wilkmanite (Ni3Se4) in C2/m was studied in r2SCAN, where its formation energy equals -0.3 eV per atom. Within HISS, La2MgZnN in P4/mmm is found to have a softest optical mode frequency at q = 0 (negative if unstable) of -120.3 cm^-1. Within HSE06+SOC, In0.125Ga0.875P/GaP on In0.125Ga0.875P(110) is found to have a conduction band discontinuity ΔE_c (positive if higher in GaP) of -0.0187 eV, a valence band discontinuity ΔE_v (positive if higher in In0.125Ga0.875P) of -0.0109 eV, a theoretical energy gap of In0.125Ga0.875P of 2.19 eV and a theoretical energy gap of GaP of 2.16 eV. Within r2SCAN, hexagonal RuV3S6 in P6322 is found to have a number of electrons in occupied 4d states per Ru atom of 7.0, an occupied Ru 4d band center relative to the Fermi level of -3.04 eV, a number of electrons in occupied 3d states per V atom of 3.9, an occupied V 3d band center relative to the Fermi level of -2.74 eV, a number of electrons in occupied 3p states per S atom of 4.4 and an occupied S 3p band center relative to the Fermi level of -4.52 eV. orthorhombic Ca5Al2Si2N8 in Pbcn was studied in G₀W₀@r2SCAN, where its theoretical minimum direct band gap (G0W0+SOC) equals 4.73 eV and its theoretical difference between the direct and fundamental band gaps (G0W0+SOC) equals 0.00 eV. Within G0W0 with spin-orbit coupling, orthorhombic InS is found to have a theoretical electronic band gap of 2.0 eV. In the lab, it shows a band gap of 2.11 eV (orthorhombic, single crystal, 10 K, optical absorption). rock-salt InSe(001) surface in Fm-3m (17.4 Å film) was studied in PBEsol, where its surface energy per unit area equals 0.3 J/m^2. Tb2S3 in Pnma was studied in r2SCAN, where its rms atomic displacement of terbium per Cartesian direction at 0 K equals 0.034 Å and its rms atomic displacement of sulfur per Cartesian direction at 0 K equals 0.050 Å.